DFT results

1. TiPtSi in Pnma: HSEsol calculated band gap 0.0 eV
2. CuNiF$_4$ in No. 7: r2SCAN+U atomic volume 11 Å^3/atom
3. Sc2PSe in R-3m: r2SCAN meta-GGA ρλ product along the least favorable axis 24.7 ×10⁻¹⁶ Ω m²
4. P6/mmm TaB2(0001) on I4mm BaSrTi2O6(100) [perovskite (110)]: r2SCAN+rVV10 (remark: this method failed a lab check: work of separation) work of separation per unit area 2.12 J/m²
5. HfMnRhCo in No. 216: OFR2 heat of formation -0.5 eV/atom
6. NpCu5Al7 in Imm2: r2SCAN meta-GGA density of states at the Fermi energy 0.24 per eV per atom
7. B2 RhAl: BLYP heat of formation -1.1 eV/atom [lab value: formation enthalpy = -212.7 kJ/mol (powder, direct synthesis calorimetry)]
8. CuInTiS$_4$ in No. 74: r2SCAN + spin-orbit coupling (remark: The undoped crystal's own electrons and holes change the coefficient by 10 μV/K or more up to 10¹⁹ per cm³ at 300 K, up to 10²⁰ at 600 K and up to 10²¹ at 900 K, and the second set's often at heavier doping and lower temperature too. Those values hang on the gap, and on giving electrons and holes the same relaxation time. r2SCAN can close a real gap. HSE06 gives these bands a gap of 0.58 eV) intrinsic c-axis thermopower at 300 K 104 uV/K, intrinsic c-axis thermopower at 600 K 161 uV/K, intrinsic c-axis thermopower at 900 K 128 uV/K
9. Co$_2$NiCu in No. 166: r2SCAN meta-GGA mean net atomic charge of Co from Bader analysis 0.08 e, mean net atomic charge of Ni from Bader analysis -0.10 e, mean net atomic charge of Cu from Bader analysis -0.05 e
10. LiPt2CdGa2 in P-3m1: r2SCAN meta-GGA Pt 5d partial density of states at the Fermi level per eV per Pt atom 0.21, Cd 4d partial density of states at the Fermi level per eV per Cd atom 0.012, Ga 4s partial density of states at the Fermi level per eV per Ga atom 0.074, Ga 4p partial density of states at the Fermi level per eV per Ga atom 0.37
11. Ca2Pd2Al3 in C2/m: r2SCAN meta-GGA minimum Pd–Al interatomic distance 2.56 Å, minimum Ca–Pd interatomic distance 2.92 Å
12. Zr$_2$Pd$_3$Cu$_2$ in No. 12: r2SCAN meta-GGA ρλ product along the least favorable axis 27.3 ×10⁻¹⁶ Ω m²